Calculated properties

Q: What does DFT-HSE06 give for Hf on Al's site next to La on Al's site in α-Al2O3 in R-3c?
A: The total magnetization for charge state q = +2 is 1 Bohr magnetons, the total magnetization for charge state q = +1 is 0 Bohr magnetons, the total magnetization for charge state q = 0 is 1 Bohr magnetons and the total magnetization for charge state q = -1 is 2 Bohr magnetons.

Task: estimate the r²SCAN+rVV10 result for PtI4 (platinum(IV) iodide) in No. 61.
Answer: Bader volume averaged over Pt sites 18.9 Å3 and Bader volume averaged over I sites 38.9 Å3

Q: What does DFT-HSE06 give for HfTiRh2Bi2 in No. 6?
A: The calculated direct gap E_g^dir is 1.26 eV, the calculated band gap with SOC is 1.18 eV and the calculated minimum vertical band gap in the presence of SOC is 1.21 eV.

Q: What does DFT-r2SCAN give for crystalline Ag3Cd on amorphous HfO2 with 4.5 O/nm² between them (remark: a learned potential made the glass)?
A: The vacuum work function of the electrode cleaved from the insulator is 5.185 eV and the rigid work of separation is 2.965 J m⁻².

Q: What does DFT-r2SCAN give for Y5Sn3 in No. 140?
A: The formation energy from the elements is -0.82 eV/atom.
Measurements on Y5Sn3 (P63/mcm) find a formation enthalpy of -582.4 kJ/mol (calorimetry).

Task: estimate the DFT-PBEsol result for Sc4Ni3In in R-3m (on the lattice of Sc4Pd3In).
Answer: density of states within about 0.2 eV of the Fermi energy 0.693 states/eV per atom, modulus of rigidity (Hill average) 28.08 GPa, Hill-averaged Young's modulus 74.09 GPa, second-order elastic constant C11 105.7 GPa, second-order elastic constant C12 60.17 GPa and second-order elastic constant C13 42.03 GPa

Task: estimate the DFT-r2SCAN result for Mg3PtAu2 in P4/mmm.
Answer: phonon energy at 50% accumulation of the 77 K electrical resistivity 7.1 meV

Q: What does the study of doping limits (r²SCAN, against HSE06's band edges) give for Cu2InGaSe4 in No. 82?
A: The n-type doping limit below the conduction band minimum is 0.10 eV and the E_F − E_V at the p-type doping limit is -0.19 eV.

Q: What does DFT-r2SCAN give for Y2Cu3Si in No. 69?
A: The reflectance at a wavelength of 450 nm is 37 %, the reflectance at a wavelength of 550 nm is 65 %, the reflectance at a wavelength of 633 nm is 69 % and the reflectance at a wavelength of 650 nm is 69 %.

Task: estimate the DFT-r2SCAN result for SrGaTaO5 in No. 15 (uniaxially strained by +0.75% along [010]).
Answer: hole conductivity effective mass (directional harmonic mean) 2.536 mₑ, E_strained − E_unstrained 0.460 meV/atom and uniaxial stress (tension positive) 1.557 GPa

Task: estimate the DFT-r2SCAN result for a (001) slab of Y2GeSb (about 8 Å thick, orientation given in the ordered crystal's axes, with scandium in place of the outermost yttrium).
Answer: electron work function 3.66 eV

Task: estimate the r²SCAN+rVV10 result for AgInTeS in No. 9.
Answer: 1D u_rms(Ag) at 0 K 0.056 Å, 1D u_rms(In) at 0 K 0.044 Å, 1D u_rms(Te) at 0 K 0.043 Å and 1D u_rms(S) at 0 K 0.055 Å

Q: What does DFT-r2SCAN give for Mg3Pd2PtGa3 in No. 189?
A: The density ρ is 7.654 g/cm^3, the average nearest-neighbor distance is 2.658 Å, the lattice parameter a is 7.100 Å, the unit-cell parameter c is 3.429 Å and the mean Pt-site bond distance (CN = 9) is 2.658 Å.

Q: What does LC-ωPBE give for CdSiP2 (cadmium silicon phosphide) in No. 122 (based on the r2SCAN crystal structure)?
A: The calculated energy gap is 6.30 eV.
In the lab, CdSiP2 (I-42d) shows a band gap of 2.2 eV.

Task: estimate the DFT-r2SCAN result for Ca2YPt in P4mm.
Answer: bare intraband plasma frequency ħω_p 3.65 eV, smallest principal value of unscreened ħω_p 3.54 eV, lowest plasmon energy 9.97 eV, quasi-static Q_LSPR (−ε_1/ε_2) at 633 nm 1.0, opaque-surface solar absorptance α_sol 36 % and light transmittance τ_v of a 10 nm layer 49 %

Task: estimate the r²SCAN+rVV10 result for A7 P in R-3m.
Answer: density of states at the Fermi level 0.13 per eV per atom

Task: estimate the DFT-HSE06 result for Cs3TlNi2F9 in P-3m1.
Answer: maximum absolute site-projected moment within Ni spheres 1.73 Bohr magnetons and maximum absolute site-projected moment within Tl spheres 0.24 Bohr magnetons

Task: estimate the DFT-r2SCAN result for V2Ru2Ge in No. 166.
Answer: calculated energy gap 0.00 eV

Task: estimate the r²SCAN + SOC result for Li2HfTiRh2Ge2 in No. 115.
Answer: SOC-induced valence-band spin splitting 0.00 meV, spin-splitting coefficient α_VB 0.06 eV Å and conduction band spin-splitting energy 0.00 meV

Q: What does HSE06+BSE give for BaMoO4 (barium molybdate) in No. 11?
A: The binding energy E_bind of the lowest momentum-direct exciton is 2.432 eV, the lowest bright exciton energy is 4.167 eV and the BSE refractive index at 589 nm is 1.916.

Q: What does DFT-r2SCAN give for Pt2CuSn in Pmmn?
A: The electric field gradient V_zz at Cu is 1.50 ×10²¹ V/m², the η_Q(Cu) is 0.32, the absolute value of the nuclear quadrupole coupling constant of copper is 8.00 MHz, the highest-frequency Cu NQR line is 4.07 MHz, the electric field gradient V_zz at Sn is 2.97 ×10²¹ V/m² and the η_Q(Sn) is 0.78.

Task: estimate the r²SCAN+rVV10 and r²SCAN result for Cu2MoTe4 in No. 121 (remark: signs depend on the cell's orientation).
Answer: piezoelectric stress constant (e14) -0.09 C m⁻² and piezoelectric stress constant (e36) 0.04 C m⁻²

Q: What does DFT-r2SCAN give for Hf2Ta2Rh in No. 139?
A: The net magnetization is 0.00 μB/atom.

Task: estimate the DFT-r2SCAN result for Mn3FeS4 in No. 215.
Answer: calculated direct gap E_g^dir 0.67 eV